Computed values

compound & symmetry & case & method & remark & result & observed \\
\hline
intermetallic TiWCu & P4/nmm & (110)-plane biaxial strain: +2.4% & BEEF-vdW & - & density of electronic states g(E) within roughly 0.2 eV on either side of the Fermi level 0.563 states/eV per atom; strain energy 15.34 meV per atom; avg. in-plane stress (+ = tension) 6.612 GPa & - \\
intermetallic La$_{6}$ZnAl$_{5}$ & Cmmm & - & r²SCAN & - & plasma frequency 2.82 eV; rms electron group velocity at E$_{F}$ 3.98 ×10⁵ m/s; λ × ρ$_{0}$ 28.0 ×10⁻¹⁶ Ω m²; smallest intraband plasma frequency 2.63 eV; largest intraband plasma frequency 2.99 eV; ρλ along the most favorable axis 27.2 ×10⁻¹⁶ Ω m² & - \\
low quartz (O$_{2}$Si) & - & sulfur–zirconium defect pair (S$_{O}$–Zr$_{Si}$) & HSE & S_O–Zr_Si(+3) may not be converged; the host may rearrange around S_O–Zr_Si(+2) & E(3+/2+) - E$_{VBM}$ 0.48 eV; E$_{CBM}$ - E(3+/2+) 7.30 eV & - \\
intermetallic V$_{2}$RhIr & Amm2 & - & r²SCAN & - & 3d orbital population per V atom (occupied states) 3.9; V 3d-band center vs. E$_{F}$ (occupied states) -2.16 eV; 4d orbital population per Rh atom (occupied states) 8.2; Rh 4d-band center vs. E$_{F}$ (occupied states) -3.36 eV; 5d orbital population per Ir atom (occupied states) 7.9; Ir 5d-band center vs. E$_{F}$ (occupied states) -3.72 eV & - \\
Hf$_{2}$Ni$_{2}$Rh$_{4}$C (hafnium nickel rhodium carbide) & I4/mmm & - & r²SCAN & - & solar absorptivity of the opaque material 45 %; daylight transmission at 10 nm thickness 15 %; spectral width of the hyperbolic regime 0.00 eV; interband ε$_{2}$ averaged over 800–2500 nm 29 & - \\
K$_{2}$Au$_{2}$SnS$_{4}$ (potassium gold tin sulfide) & P$\bar{1}$ & - & r2SCAN+rVV10 & - & formation energy relative to the convex hull 0.0 meV per atom; energy of cohesion 3.59 eV/atom; theoretical density 5.03 g/cm^3; formation enthalpy with spin-orbit coupling -0.771 eV/atom & density 4.941 g/cm³ (triclinic, X-ray density from lattice parameters) \\
ordered Mg$_{0.5}$Zn$_{1.5}$CoSn$_{0.5}$Si$_{0.5}$ & P3m1 & SL with (m, n) = (2, 2) & r²SCAN & - & calculated band gap 0.00 eV & - \\
wurtzite BeO & - & - & r²SCAN & - & V/N 6.9 Å^3/atom & volume 6.90 Å³/atom (diffraction) \\
intermetallic HfTaNb$_{2}$ & P4/mmm & - & r²SCAN & - & K$_{0}$ 152 GPa & - \\
LaZn$_{3}$O$_{4}$ (lanthanum zinc oxide) & Pm$\bar{3}$n & - & r²SCAN & - & V/N 12.6 Å^3/atom & - \\
Be$_{3}$N$_{2}$ (beryllium nitride) & Ia$\bar{3}$ & - & a fit to the RPA's screening (on r2SCAN's bands) & - & inverse screening length μ 1.48 Å⁻¹ & - \\
Bi(0001) on BaO-ended BaSnO3(001) (cubic perovskite structure) & - & - & r2SCAN+rVV10 with HSE06 band edges & - & n-SBH 0.47 eV & - \\
ZnTe & F-43m & I on Te's site, in the growth that favours it most & r2SCAN+rVV10 with HSE06 band edges & - & midgap formation energy 0.74 eV & - \\
intermetallic ZrWOs & Imma & - & r²SCAN & - & net magnetization 0.00 Bohr magnetons per atom & - \\
intermetallic MgHf$_{2}$Pt$_{9}$ & P4/mmm & - & r²SCAN & metallic, and in good metals electrons carry most of the heat & ratio of bulk to shear moduli (K/G) 2.27; P-wave velocity V$_{P}$ 4.44 km/s; shear sound velocity 2.34 km/s; mean sound speed 2.62 km/s; Debye temp. 311 K; minimum lattice contribution to the thermal conductivity 0.81 W/(m K) & - \\
AgPdO$_{2}$ (silver palladium oxide) & P2/m & - & r2SCAN with spin–orbit coupling & The undoped crystal's own electrons and holes change the coefficient by 10 μV/K or more up to 10¹⁸ per cm³ at 300 K, up to 10²⁰ at 600 K and up to 10²¹ at 900 K, and the second set's often at heavier doping and lower temperature too. Those values, of which some even have their sign reversed, hang on the gap, and on giving electrons and holes the same relaxation time. r2SCAN usually makes a gap too narrow. HSE06 gives these bands a gap of 1.23 eV & relaxation-time-normalized conductivity at 300 K (undoped, third-highest principal value) 0.012 ×10¹⁸ per Ω m s; relaxation-time-normalized conductivity at 600 K (undoped, third-highest principal value) 0.42 ×10¹⁸ per Ω m s; relaxation-time-normalized conductivity at 900 K (undoped, third-highest principal value) 1.7 ×10¹⁸ per Ω m s & - \\